{"compound": "BIrRu2Y", "space_group": "P4/mmm", "method": "DFT (r2SCAN)", "formation enthalpy [eV/atom]": -0.5}
{"compound": "FI2InV", "space_group": "P4/mmm", "method": "r2SCAN+U+rVV10", "convex hull distance ΔE_hull [meV atom⁻¹]": 131, "theoretical density [g/cm3]": 5.35, "ΔEf with SOC [eV/atom]": -1.195}
{"compound": "bismuth telluride", "space_group": "Fmm2", "method": "rev-vdW-DF2", "V/N [Å^3/atom]": 36, "experiment": "Bi2Te3 (R-3m): volume = 33.95 Å³/atom (diffraction)"}
{"compound": "ZrSnS3", "space_group": "Pnma", "system": "holes", "method": "r2SCAN + SOC", "remark": "The undoped crystal's own electrons and holes change the coefficient by 10 μV/K or more up to 10¹⁸ per cm³ at 900 K, and the second set's often at heavier doping and lower temperature too. Those values hang on the gap, and on giving electrons and holes the same relaxation time. r2SCAN usually makes a gap too narrow. HSE06 gives these bands a gap of 1.52 eV", "maximum power factor divided by relaxation time at 300 K [×10¹⁰ W/(m K² s)]": 5.5, "maximum power factor divided by relaxation time at 600 K [×10¹⁰ W/(m K² s)]": 12, "maximum power factor divided by relaxation time at 900 K [×10¹⁰ W/(m K² s)]": 17}